Crystal  Symmetry  System  Method  Remark  Result  experimental value
Sc$_{6}$PN$_{2}$S$_{3}$  C2/m  -  r2SCAN  -  mean Bader charge (Sc) 1.70 e; mean Bader charge (P) -1.82 e; mean Bader charge (N) -2.01 e; mean Bader charge (S) -1.46 e  -
rutile GeO2  P42/mnm  F on O's site next to N on O's site  r2SCAN  -  lowest energy found relative to the nearest pair (charge 0, 3.76 Å apart) 0.31 eV; lowest energy found relative to the nearest pair (charge 0, 3.82 Å apart) 0.23 eV; lowest energy found relative to the nearest pair (charge 0, 4.3 Å apart) 0.47 eV; lowest energy found relative to the nearest pair (charge 0, 4.41 Å apart) 0.46 eV  -
V2Mn3Ga3  Immm  -  r2SCAN  -  states at the Fermi level per eV per atom of its element (V 3d) 0.35; states at the Fermi level per eV per atom of its element (Mn 3d) 0.38; states at the Fermi level per eV per atom of its element (Ga 4s) 0.020; states at the Fermi level per eV per atom of its element (Ga 4p) 0.14  -
HgBe3S3Se  R3m  +2% uniaxial strain along [11-20]  HSE06  -  calculated smallest direct gap 2.267 eV  -
Ag$_{2}$Ba$_{2}$Te$_{3}$  C2/m  -  an optimally tuned hybrid with spin-orbit coupling  -  calculated band gap 2.21 eV  -
Sr2DyNbO6  P21/c  O vacancy, site 4e at 0.18 0.02 0.27  r2SCAN with HSE06 band edges  further charges may be stable  emission width at 300 K (hole capture at charge +1) 0.64 eV  -
In$_{3}$ScS$_{6}$  R3  -  Boltzmann equation in r2SCAN  -  share of the lattice thermal conductivity that is tunnelling between modes at 300 K by the Boltzmann equation in r2SCAN 8.81 %; ratio of the best direction's lattice thermal conductivity to the worst's at 300 K by the Boltzmann equation in r2SCAN 1.19; lattice thermal conductivity in r2SCAN at 300 K in the worst direction 2.61 W/(m K); mean width of the phonons, as a share of their frequency, at 300 K by the Boltzmann equation in r2SCAN 3.02 %; mean lattice thermal conductivity at 300 K by the Boltzmann equation in r2SCAN 2.77 W/(m K)  -
HfSe$_{2}$  P4$_{2}$/nmc  -  rev-vdW-DF2  doubtful: the gap is so narrow that the bands may be crossed or inverted  calculated smallest direct gap 0.198 eV  HfSe2 (1T, P-3m1): smallest direct gap 2.02 eV (reflectivity)
CuInSn  P4/nmm  -  r2SCAN  -  formation energy 0.00 eV/atom  -
CrSiSe$_{3}$  R$\bar{3}$  -  r2SCAN+rVV10  -  elastic constant (C15) -4.2 GPa  -
Mg$_{2}$Ba$_{3}$Sb$_{4}$  C2/m  valence-band holes  HSE06+SOC  -  Seebeck coefficient at 300 K (doping 1e+18 per cm³) -16 μV/K; Seebeck coefficient at 300 K (doping 1e+19 per cm³) 3 μV/K; Seebeck coefficient at 300 K (doping 1e+20 per cm³) 74 μV/K  -
glassy Si$_{20}$As$_{26}$S$_{54}$ (at.%)  -  -  r2SCAN+D3  a learned potential made the glass  formation energy -0.383 eV/atom  -